Q: What volume of the conventional unit cell has been measured for NbSe2 (P63/mmc, Z = 2)?
A: 128.8 Å³, or 21.46 Å³ per atom.

Task: give the experimental result for CuC32N8Cl16 (C2/m, Z = 2, 295 K, diffraction).
Answer: volume of the conventional unit cell 1708 Å³, or 14.98 Å³ per atom

Task: give the experimental result for Mg(GaO2)2 (alloy, Fd-3m, Z = 8, X-ray diffraction).
Answer: volume of the conventional unit cell 569.4 Å³, or 10.17 Å³ per atom

Task: give the experimental result for YbInRh (Pnma, 12 atoms per cell, diffraction).
Answer: volume of the conventional unit cell 243.6 Å³, or 20.30 Å³ per atom

Q: What volume of the conventional unit cell has been measured for TlI (CsCl type, Pm-3m, Z = 1)?
A: 74.62 Å³, or 37.31 Å³ per atom.

Q: What volume of the conventional unit cell has been measured for CsC8 (hexagonal stage-1 (CsC8-I), P6222, Z = 3, 300 K, neutron powder diffraction)?
A: 380.3 Å³, or 14.08 Å³ per atom.

Task: give the experimental result for LiFe6Ge4 (R-3m, hexagonal axes, Z = 3, diffraction).
Answer: volume of the conventional unit cell 433.3 Å³, or 13.13 Å³ per atom

Q: What volume of the conventional unit cell has been measured for CuIr2S4 (cubic spinel, Fd-3m, Z = 8, 300 K, powder XRD)?
A: 955.7 Å³, or 17.07 Å³ per atom.

Q: What volume of the conventional unit cell has been measured for TbTe (Fm-3m, Z = 4, diffraction)?
A: 227.2 Å³, or 28.40 Å³ per atom.

Task: give the experimental result for CaCuGe (Pna21, Z = 12, diffraction).
Answer: volume of the conventional unit cell 700.6 Å³, or 19.46 Å³ per atom

Task: give the experimental result for BaB2Se6 (Cmce, Z = 4, diffraction).
Answer: volume of the conventional unit cell 894.7 Å³, or 24.85 Å³ per atom

Q: What volume of the conventional unit cell has been measured for HgTl2SiTe4 (tetragonal, I-42m, 16 atoms per cell)?
A: 495.9 Å³, or 30.99 Å³ per atom.

Q: What volume of the conventional unit cell has been measured for PtTe2 (CdI2 type, P-3m1, 3 atoms per cell)?
A: 72.43 Å³, or 24.14 Å³ per atom.

Task: give the experimental result for SnAs (Fm-3m, Z = 4, powder XRD).
Answer: volume of the conventional unit cell 187.4 Å³, or 23.42 Å³ per atom

Task: give the experimental result for Ca(CoO2)2 (Pnma, 28 atoms per cell, powder X-ray diffraction).
Answer: volume of the conventional unit cell 262.1 Å³, or 9.36 Å³ per atom

Task: give the experimental result for RbCeTe2 (R-3m, hexagonal axes, Z = 3, diffraction).
Answer: volume of the conventional unit cell 474.8 Å³, or 39.57 Å³ per atom

Q: What volume of the conventional unit cell has been measured for NiTa2O6 (tetragonal, FeTa2O6 type, P42/mnm, 18 atoms per cell)?
A: 202.3 Å³, or 11.24 Å³ per atom.

Task: give the experimental result for Sb2Pd (Pa-3, Z = 4, diffraction).
Answer: volume of the conventional unit cell 270.1 Å³, or 22.51 Å³ per atom

Task: give the experimental result for Th3P4 (Th3P4 type, I-43d, 28 atoms per cell).
Answer: volume of the conventional unit cell 647.2 Å³, or 23.11 Å³ per atom

Q: What volume of the conventional unit cell has been measured for LiNi0.5Mn1.5O4 (cation-ordered cubic spinel, P4332, Z = 8, 300 K, powder XRD Rietveld refinement)?
A: 544.2 Å³, or 9.72 Å³ per atom.

Q: What volume of the conventional unit cell has been measured for MnH8C4NCl3 (Cmc21, Z = 4, 273 K, diffraction)?
A: 832.5 Å³, or 12.24 Å³ per atom.

Task: give the experimental result for Eu2Ir2O7 (cubic pyrochlore, Fd-3m, 88 atoms per cell, 150 K, neutron powder diffraction).
Answer: volume of the conventional unit cell 1092 Å³, or 12.41 Å³ per atom

Q: What volume of the conventional unit cell has been measured for Co2Al5 (Co2Al5 type, hP28, P63/mmc, Z = 4)?
A: 387.9 Å³, or 13.85 Å³ per atom.

Task: give the experimental result for CuH4C3IN (P-1, 20 atoms per cell, 293 K, diffraction).
Answer: volume of the conventional unit cell 262.2 Å³, or 13.11 Å³ per atom